Computed values

compound & space group & case & functional & remark & result & observed \\
\hline
Ga₄N₂AsSb & P4̄m2, tetragonal & tellurium-for-antimony substitution (Te_Sb), 1 out of 4 & DFT (LDA) & doubtful: it includes the strain energy of another functional's geometry & substitution energy -0.10 eV & - \\
scandium manganese nickel phosphide ScMnNiP₂ & I4̄m2, tetragonal & - & DFT (r2SCAN) & - & reflectance at a wavelength of 450 nm 45 %; reflectance at a wavelength of 550 nm 51 %; reflectance at a wavelength of 633 nm 57 %; reflectance at a wavelength of 650 nm 58 % & - \\
iron hafnium silicide Fe₂Hf₃Si₄ & C2/m, monoclinic & (010) face, 5.8 Å thick & HSEsol & - & calculated Eg 0.00 eV & - \\
AgSeO₄ & P1̄, triclinic & at the lattice parameters of AgSO₄ & DFT (r2SCAN) & - & avg. NN distance rNN 1.726 Å; mean bond length between the Se site and its 4 nearest neighbours 1.650 Å & - \\
ordered Sc₃.₅In₁.₅N & Cmmm, orthorhombic & - & DFT (r2SCAN) & - & optical dielectric constant (real part, 633 nm) 5.6; dielectric loss factor ε″ at 633 nm wavelength 19 & - \\
Sc₂Ru₅GeSi₂ & P4/mbm, tetragonal & - & DFT (r2SCAN) & - & DOS at the Fermi level 0.43 per eV per atom & - \\
α-Ti₂O₃ & - & - & revTPSS & - & bulk modulus B0 225 GPa & bulk modulus = 206 GPa (powder, synchrotron X-ray diffraction in a diamond anvil cell) \\
Y3Se & R-3m & - & r2SCAN+rVV10 & - & principal component of the electric field gradient at the selenium site 3.33 ×10²¹ V/m²; EFG asymmetry parameter η at the Se site 0.00 & - \\
Sc₈Ru₂Ga intermetallic & Imm2, orthorhombic & - & DFT (r2SCAN) & - & mean imaginary part of the interband dielectric function from 800 to 2500 nm 31 & - \\
Sn3Cd3Se2Te4 & Cm & on the lattice of Sn3Ge3Se2Te4 & r2SCAN+rVV10 & - & avg. NN distance rNN 2.930 Å; mean bond length between the Cd site and its 6 nearest neighbours 2.993 Å & - \\
Cd4SF6 & P42/nmc & - & DFT (r2SCAN) & - & enthalpy of formation -2.16 eV/atom & - \\
potassium lead plutonium chloride KPbPuCl₆ & P4₂nm, tetragonal & - & r2SCAN+rVV10 & - & me* (∥ ab) 10 m_0 & - \\
ordered Ba₀.₇₅Sr₀.₂₅O & Cmmm, orthorhombic & fluorine-for-oxygen substitution (F_O), Wyckoff site 4i, x = 0, y = 0.26, z = 0 & hybrid DFT (HSE06) & further charges may be stable & transition level ε(+1/0) measured from the VBM 3.40 eV; transition level ε(+1/0) measured down from the CBM 0.00 eV & - \\
Ba0.5Pb0.5Hf0.5Ge0.5O3/SrZrO3 on SrZrO3(001) & - & - & a dielectric-dependent hybrid + spin-orbit coupling & this method failed a lab check: barrier for electrons & electron barrier from Ba₀.₅Pb₀.₅Hf₀.₅Ge₀.₅O₃ into SrZrO₃ 0.501 eV & - \\
calcium palladium platinum oxide CaPdPt₂O₆ & Cmmm, orthorhombic & - & DFT (r2SCAN) & - & dω/dP of the highest-frequency phonon 5.5 cm-1/GPa; Grüneisen parameter γi of the highest-wavenumber mode 1.66; lowest mode gamma of vibrations at 50 cm-1 or higher 0.3; K 201 GPa & - \\
tetragonal CsAgCl₂ & - & neutral copper interstitial (Cuᵢ), 32 atoms/cell & DFT (r2SCAN) & - & maximum host-atom displacement 0.539 Å & - \\
MgCu₂In intermetallic & P6₃/mmc, hexagonal & - & DFT (r2SCAN) & - & density of electronic states g(E) within roughly 0.4 eV on either side of the Fermi level 0.268 states/eV per atom & - \\
lanthanum americium oxide La₃AmO₇ & Cmcm, orthorhombic & - & DFT (r2SCAN) & - & occupation n_5f per Am atom 5.8; centre of gravity of the occupied Am 5f states with respect to the top of the valence band -1.37 eV; occupation n_2p per O atom 4.7; centre of gravity of the occupied O 2p states with respect to the top of the valence band -2.28 eV & - \\
In₅I₅Br & C2/m, monoclinic & - & r2SCAN+rVV10 & - & centroid of the occupied Br 4p PDOS (EF = 0) -3.52 eV & - \\
cesium yttrium bromide Cs₃Y₂Br₉ & R3̄c, rhombohedral & - & r2SCAN+rVV10 & - & density of states effective mass for electrons 4.9 m_0; conduction-band effective DOS at 300 K 2.7e+20 per cm³; energy difference between the first and second conduction bands 0.00 eV; mh* 1.9 m_0; DOS effective mass m*_DOS (holes) 1.7 m_0; valence-band effective DOS at 300 K 5.4e+19 per cm³ & - \\
Sr4O3 & P-43m & - & vdW-DF-C09 & - & average volume per atom 25.5 A^3/atom & - \\
Ca₅Si₂Te₂ & Cmce, orthorhombic & - & r2SCAN + spin-orbit coupling & - & r2SCAN Eg w/ SOC 1.22 eV & - \\
kyanite-type Al₂GeO₅ & P1̄, triclinic & interstitial germanium (Geᵢ), growth conditions giving the lowest defect formation energy & r2SCAN with HSE06 band edges & further charges may be stable & formation energy ΔEf with the Fermi level at the center of the bandgap 4.31 eV & - \\
film of cubic Ba₃SnO(100) on WC-type MoP(0001), lattice match 3 & - & - & r2SCAN+rVV10 & - & ideal work of separation (W_sep) 2.50 J m-2; d_min (film–substrate) 3.06 Å; ΔΦ (Ba₃SnO relative to MoP) -3.16 eV & - \\